| compound | ordered moment [μB], experimental |
|---|---|
| CePd2Si2 (I4/mmm, tetragonal ThCr2Si2 type, for Ce) | 0.7 |